First-principles data

Calculations on orthorhombic Rh4InAs3 (Imm2) with r²SCAN yield an electron occupation of the 4d subshell per rhodium atom of 8.3, an occupied Rh 4d band center relative to the Fermi level of -2.95 eV, an electron occupation of the 5s subshell per indium atom of 1.2, an occupied In 5s band center relative to the Fermi level of -6.02 eV, an electron occupation of the 5p subshell per indium atom of 1.9 and an electron occupation of the 4s subshell per arsenic atom of 1.6. With r²SCAN+rVV10, we obtain for monoclinic Ba2SiTe2S2 (P21/m) a √⟨u_a²⟩ of Ba at 298 K of 0.127 Å, a Ba rms displacement from equilibrium along b, ⟨u_b²⟩^(1/2), at 298 K of 0.116 Å, a r.m.s. amplitude of thermal vibration of Ba along the c-axis at T = 298 K of 0.108 Å, a √⟨u_a²⟩ of Si at 298 K of 0.106 Å, a Si rms displacement from equilibrium along b, ⟨u_b²⟩^(1/2), at 298 K of 0.102 Å and a r.m.s. amplitude of thermal vibration of Si along the c-axis at T = 298 K of 0.108 Å. Calculations on orthorhombic Zr3O3N2 (Cmcm) (evaluated at temperature T = 300 K) with r²SCAN yield a frequency ω at which the normalized cumulative κ_L of 100 nm grains reaches 50% of 103 1/cm and a frequency ω at which the normalized cumulative κ_L of 100 nm grains reaches 90% of 273 1/cm. With r²SCAN+rVV10, we obtain for orthorhombic Bi2Te3 (Fmm2) an atomic volume of 35.9 A^3/atom. Experimentally, Bi2Te3 (R-3m) has a volume of 33.87 Å³/atom (diffraction).